* Bi2 K3 S6 Y1 in C2/m, #12: r²SCAN+rVV10 volume 26.4 Å³ per atom
* Fe3Sn in Pmmn: DFT-r2SCAN volume 14.2 Å³ per atom [experiment: Fe3Sn (P63/mmc): volume 13.98 Å³/atom (diffraction)]
* Si1 Sr1 Zn1 in P63/mmc, #194: DFT-r2SCAN volume 23.8 Å³ per atom
* CeTcAsN in P4/nmm: DFT-r2SCAN volume 17.5 Å³ per atom
* CrFe2I6 in C2/m: r²SCAN+rVV10 volume 31.9 Å³ per atom
* As12 Ba1 Rh4 in Im-3, #204: DFT-r2SCAN volume 18.9 Å³ per atom
* Co6 Si4 Zr1 in P-6m2, #187: DFT-r2SCAN volume 11.7 Å³ per atom
* Ca2 In1 Pd3 in R-3m, #166: DFT-r2SCAN volume 20.3 Å³ per atom
* Ba1 S8 in P2/c, #13: DFT-r2SCAN volume 28.0 Å³ per atom
* Ca2 O6 Ti1 W1 in C2/m, #12: r²SCAN+rVV10 volume 11.5 Å³ per atom
* B16 Mg7 Th1 in P6/mmm, #191: DFT-r2SCAN volume 10.3 Å³ per atom
* Ge1 O6 Y2 Zn1 in Cc, #9: DFT-r2SCAN volume 12.3 Å³ per atom
* Pr2Ni2In in P4/mbm: DFT-r2SCAN volume 22.0 Å³ per atom
* Mg2ZnAs2 in P3m1: DFT-PBEsol volume 19.8 Å³ per atom
* Sn3Si3GeC3 in Cm: DFT-r2SCAN volume 17.0 Å³ per atom
* Sr2IrCd in Cm: DFT-PBEsol volume 34.1 Å³ per atom
* C1 Si5 Sn2 in I-4, #82, biaxially strained by +1.2% in the (001) plane: DFT-PBEsol volume 19.9 Å³ per atom
* Au1 Yb1 in Pm-3m, #221: DFT-r2SCAN volume 22.6 Å³ per atom [experiment: volume 23.02 Å³/atom (diffraction)]
* L21 MnCo2Ge: PET-OMat-S (machine-learned potential) volume 11.8 Å³ per atom
* Mo4 V4 W5 in C2/m, #12: DFT-r2SCAN volume 15.0 Å³ per atom
* C3 Ge2 Si5 in I-4m2, #119, biaxially strained by +0.8% in the (001) plane: DFT-PBEsol volume 13.9 Å³ per atom
* C3 Mo1 Y3 in Cmcm, #63: DFT-r2SCAN volume 17.2 Å³ per atom
* Ta1 Zr4 in P-1, #2: DFT-PBEsol volume 21.1 Å³ per atom
* Bi2 Se3 in P31c, #159: GFN1-xTB (tight binding) volume 25.1 Å³ per atom [experiment: Bi2 Se3 (R-3m): volume 28.38 Å³/atom (diffraction)]
* Si1 Ta2 in Pnma, #62: DFT-r2SCAN volume 16.2 Å³ per atom
* Sc4Ni6SnGe3 in Pm, at 4.5 GPa: MACE-MPA-0 (machine-learned potential) volume 15.0 Å³ per atom
* Mo1 Nb4 Ru1 in P4/mmm, #123: DFT-r2SCAN volume 16.8 Å³ per atom
* Ge8 Pb1 Si3 in P3m1, #156: DFT-HSE06 volume 23.4 Å³ per atom
* Al4 Ga1 In1 P2 Sb4 in Cm, #8: HISS+SOC volume 26.5 Å³ per atom
* Au2 I1 Sb1 in Pmmn, #59: r²SCAN+rVV10 volume 29.1 Å³ per atom
* F8 Na2 Pb1 U1 in Pmmm, #47: r²SCAN+U volume 15.0 Å³ per atom
* MgSc2Ta in Cmmm: HSE12s (remark: doubtful: it relaxed to a cell whose proportions differ from the given one's by over 8%) volume 22.3 Å³ per atom